Simulation summary

DFT-r2SCAN predicts that La2 Ni3 Rh1 in R-3m, no. 166 has a calculated bandgap of 0.0 eV.

DFT-HSE06 gives O4 Rb2 Si1 Zn1 in I-4, no. 82 a calculated smallest direct gap of 5.63 eV and a calculated Eg (with SOC) of 5.49 eV.

PBEsol+SOC gives P1 Se1 U1 in P4/nmm, no. 129 (remark: doubtful) a total magnetic moment per atom of 0.5 μB/atom. When P1 Se1 U1 (I4/mmm) is measured, the saturation moment per atom is 0.3433 μB (5 K, spontaneous moment from easy-axis magnetisation).

r2SCAN+D3(BJ) gives Ta3ReS8 in P-6m2 (+1.5% biaxial strain in the (0001) plane) an average volume per atom of 20 Å3/atom.

DFT-r2SCAN gives alpha-YbH2 an average volume per atom of 11 Å3/atom. As measured, it has a volume of 11.78 Å³/atom (diffraction).

r2SCAN+rVV10 with HSE06 band edges gives ZrSe2(0001)/KO(110) a VBO (film − the substrate) of 0.401 eV and a CBO (film − the substrate) of -2.99 eV.

r2SCAN+rVV10 gives CaO2(001)/SrZnO2(100), coincidence cell 2 an ideal work of separation (W_sep) of 0.655 J/m^2, a minimum distance across the interface d_min of 2.12 angstrom and an interfacial dipole energy of -0.0671 eV.

DFT-HSE06 predicts that Ca1 Cl4 Ra1 in P2/c, no. 13 has a calculated bandgap of 6.6 eV.

DFT-r2SCAN predicts that Cu1 La1 S1 Te1 in P21/c, no. 14 has a formation energy from the elements of -1.5 eV per atom.

r2SCAN+U gives Ca4 Ni1 O5 in Imm2, no. 44 an average volume per atom of 13 Å3/atom.

DFT-r2SCAN predicts that Co4 Ni4 Pt5 in I4/m, no. 87 has a cobalt 3d occupation number per atom of 7.6, a centre of gravity of the occupied Co 3d states with respect to the Fermi energy of -2.93 eV, a nickel 3d occupation number per atom of 8.8, a centre of gravity of the occupied Ni 3d states with respect to the Fermi energy of -2.19 eV, a platinum 5d occupation number per atom of 9.0 and a centre of gravity of the occupied Pt 5d states with respect to the Fermi energy of -3.92 eV.

DFT-PBEsol predicts that Co1 Fe3 Mg2 Sc6 in I4mm, no. 107 has an electronic density of states near the Fermi level (within about 0.4 eV) of 0.859 states/eV per atom, a G_Hill of 41.57 GPa, an E_VRH of 106.3 GPa, a highest phonon frequency at q = 0 for the cell used in the calculation of 307.8 1/cm, a mixing energy relative to MgSc3Co2 and MgSc3Fe2 in the P4/mmm structure of -9.239 meV/atom and a Poisson's ratio (Voigt–Reuss–Hill average) of 0.279.

DFT-HSE06 predicts that As3 H4 Sb1 Sr4 in Cm, no. 8 has an average volume per atom of 23 Å3/atom.

DFT-r2SCAN predicts that Al3 Ge2 La3 Pt1 in P-62m, no. 189 has a free-carrier plasma frequency of 2.72 eV, a Fermi-surface rms average of vF of 3.47 ×10⁵ m/s, an electrical resistivity times electron MFP of 25.2 ×10⁻¹⁶ Ω m², a smallest intraband plasma frequency of 2.61 eV, a maximum plasma energy ħω_p of 2.77 eV and an electrical resistivity times electron mean free path (ρ·λ) for transport along the best axis of 24.6 ×10⁻¹⁶ Ω m².

r2SCAN+rVV10 predicts that amorphous In64Ge30Sn6 oxide (remark: a learned potential made the glass; this method failed its lab check; its conductivities tend to be low) has an Allen-Feldman thermal conductivity at 300 K of 0.711 W/m·K and a thermal diffusivity (300 K) of 0.294 mm²/s.

r2SCAN+rVV10 gives Hg1 S1 in I-43m, no. 217 a modulus of elasticity in shear of 7.5 GPa, a Young's modulus (Y) of 21.2 GPa, a lateral contraction ratio ν of 0.42, a volumetric mass density of 5.94 g/cm^3, a bulk modulus B of 46.8 GPa and a universal anisotropic index of 4.7. Experiment gives Hg1 S1 (P3221) a bulk modulus of 19.4 GPa (powder, high-pressure X-ray diffraction to 20 GPa). Experiment gives Hg1 S1 (phase not stated) a density of 8.1 g/cm³ (given as specific gravity).